Calculated properties

| Compound | Space group | Functional | Remark | Result | experiment |
|---|---|---|---|---|---|
| Na3UV2S6 | C2/m | r²SCAN | - | energy above the hull (EAH) 0.0 meV atom⁻¹; cohesive energy 4.53 eV atom⁻¹; ρ 4.21 g/cc; ΔH_f (incl. SOC) -1.557 eV atom⁻¹ | - |
| Na3CrN3 | No. 36 | r²SCAN | - | energy above the hull (EAH) 0.0 meV atom⁻¹; cohesive energy 3.47 eV atom⁻¹; ρ 2.82 g/cc | - |
| SrNbF6 | No. 166 | r²SCAN | - | energy above the hull (EAH) 62 meV atom⁻¹; cohesive energy 5.31 eV atom⁻¹; ρ 2.89 g/cc | - |
| Sb2Te2O7 | C2/m | r²SCAN+rVV10 | - | energy above the hull (EAH) 124 meV atom⁻¹; cohesive energy 3.97 eV atom⁻¹; ρ 5.79 g/cc; ΔH_f (incl. SOC) -1.175 eV atom⁻¹ | - |
| Na2In2Te3S | C2 | r²SCAN+rVV10 | - | energy above the hull (EAH) 39 meV atom⁻¹; cohesive energy 3.06 eV atom⁻¹; ρ 4.25 g/cc; ΔH_f (incl. SOC) -0.785 eV atom⁻¹ | - |
| C10H9Cl2N3Zn | No. 2 | r²SCAN+rVV10 | - | energy above the hull (EAH) 186 meV atom⁻¹; cohesive energy 4.89 eV atom⁻¹; ρ 1.87 g/cc | - |
| LiSb4F13 | No. 82 | r²SCAN | - | energy above the hull (EAH) 34 meV atom⁻¹; cohesive energy 3.82 eV atom⁻¹; ρ 4.66 g/cc; ΔH_f (incl. SOC) -2.520 eV atom⁻¹ | - |
| Ca5MnS6 | C2/m | r²SCAN | - | energy above the hull (EAH) 38 meV atom⁻¹; cohesive energy 4.81 eV atom⁻¹; ρ 2.80 g/cc | - |
| Fr2SiSe4 | C2/m | r²SCAN+rVV10 | - | energy above the hull (EAH) 0.0 meV atom⁻¹; ρ 5.17 g/cc; ΔH_f (incl. SOC) -1.009 eV atom⁻¹ | - |
| K2NiF4-type Sr2CoO4 | - | r²SCAN+U | One compound that might be among its lowest competing phases, Sr5Co4O12 (from the Materials Project, space group P-3c1, with 126 atoms in its primitive cell), went uncalculated, so the energy above the hull may be too low | energy above the hull (EAH) 11 meV atom⁻¹ | - |
| Am2Ti2O5S2 | I4/mmm | r²SCAN | One compound that might be among its lowest competing phases, Am10OS14 (structure by analogy, space group I4_1/acd, with 100 atoms in its primitive cell), went uncalculated, so the energy above the hull may be too low | energy above the hull (EAH) 0.0 meV atom⁻¹ | - |
| NiH4I2O10·6H2O | No. 14 | r²SCAN+rVV10 | - | energy above the hull (EAH) 26 meV atom⁻¹; cohesive energy 3.46 eV atom⁻¹; ρ 3.20 g/cc; ΔH_f (incl. SOC) -0.857 eV atom⁻¹ | - |
| GeS | No. 44 | r²SCAN+rVV10 | - | energy above the hull (EAH) 80 meV atom⁻¹; cohesive energy 3.79 eV atom⁻¹; ρ 3.64 g/cc | GeS (Pnma): cohesive energy = 715 kJ/mol, or 3.71 eV per atom (heats of formation); GeS (amorphous): density = 3.31 g/cm³ (freshly precipitated powder) |
| NaCr2AmO8 | No. 119 | r²SCAN | - | energy above the hull (EAH) 0.0 meV atom⁻¹; cohesive energy 5.02 eV atom⁻¹; ρ 5.01 g/cc; ΔH_f (incl. SOC) -2.284 eV atom⁻¹ | - |
| SrCu2S2 | No. 139 | r²SCAN | - | energy above the hull (EAH) 59 meV atom⁻¹; cohesive energy 4.16 eV atom⁻¹; ρ 5.20 g/cc | - |
| Ca5GaBr5 | C2/m | r²SCAN+rVV10 | - | energy above the hull (EAH) 14 meV atom⁻¹; cohesive energy 3.63 eV atom⁻¹; ρ 3.28 g/cc | - |
| TlB3O5 | C2/c | r²SCAN | - | energy above the hull (EAH) 0.0 meV atom⁻¹; cohesive energy 6.21 eV atom⁻¹; ρ 5.37 g/cc; ΔH_f (incl. SOC) -2.316 eV atom⁻¹ | - |
| Mn2SnF6 | No. 12 | r²SCAN+U | - | energy above the hull (EAH) 75 meV atom⁻¹; ρ 4.00 g/cc; ΔH_f (incl. SOC) -2.696 eV atom⁻¹ | - |
| NaGeH | No. 11 | r²SCAN | - | energy above the hull (EAH) 20 meV atom⁻¹; cohesive energy 2.60 eV atom⁻¹; ρ 3.05 g/cc | - |
| K2Te | No. 225 | r²SCAN+rVV10 | - | energy above the hull (EAH) 0.0 meV atom⁻¹; cohesive energy 2.65 eV atom⁻¹; ρ 2.55 g/cc; ΔH_f (incl. SOC) -1.200 eV atom⁻¹ | cohesive energy = 2.52 eV per atom (heats of formation), density = 2.51 g/cm³ (fluorite, X-ray) |
| RbV2AsO8 | No. 147 | r²SCAN | - | energy above the hull (EAH) 11 meV atom⁻¹; cohesive energy 5.13 eV atom⁻¹; ρ 3.61 g/cc | - |
| half-Heusler ScPtSb | - | r²SCAN | - | energy above the hull (EAH) 0.0 meV atom⁻¹; cohesive energy 5.39 eV atom⁻¹; ρ 9.38 g/cc; ΔH_f (incl. SOC) -1.291 eV atom⁻¹ | - |
| Pt(SeO3)2 | No. 205 | r²SCAN | - | energy above the hull (EAH) 0.0 meV atom⁻¹; cohesive energy 3.81 eV atom⁻¹; ρ 5.93 g/cc; ΔH_f (incl. SOC) -0.729 eV atom⁻¹ | - |
| CsNaSiF6 | No. 149 | r²SCAN | - | energy above the hull (EAH) 29 meV atom⁻¹; cohesive energy 4.66 eV atom⁻¹; ρ 3.06 g/cc | - |